| compound | space group | system | theory | remark | result | expt. |
|---|---|---|---|---|---|---|
| Li2SrSnS4 | I-42m, tetragonal | - | DFT (r2SCAN) | - | volume 22.4 Å³/atom | volume = 21.94 Å³/atom (296 K, diffraction) |
| gamma-TiCu | P4/nmm | -1.2% biaxial strain in the (110) plane | DFT (PBEsol) | - | computed band gap 0.00 eV | - |
| YCuTe2 | P3m1 | - | r²SCANh | - | formation energy -1.13 eV/atom | - |
| NaNiMoF6 | P42nm | - | r²SCAN+U | the magnetic order is undecided | largest atomic moment 1.76 μB; magnetisation 0.10 T; lead of parallel spins over the best other order -6 meV per magnetic atom | - |
| LiSr3NbO6 | R-3c | - | hybrid DFT (HSE06) | without LO-TO splitting | highest zone-center phonon 744 cm-1 | - |
| ZrTa2W2C5 | Imm2 | - | PET-OMat-S (machine-learned potential) | - | lowest optical phonon at the zone centre (negative if imaginary) -28.06 cm⁻¹ | - |
| Si2GeSn | Pmm2, orthorhombic | - | rev-vdW-DF2 | - | lowest optical phonon at the zone centre (negative if imaginary) 74.80 cm⁻¹ | - |
| NiMnTe | P4/nmm | - | DFT (r2SCAN) | - | density 7.56 g/cm³; energy above competing phases 181 meV/atom; cohesive energy 3.60 eV/atom | - |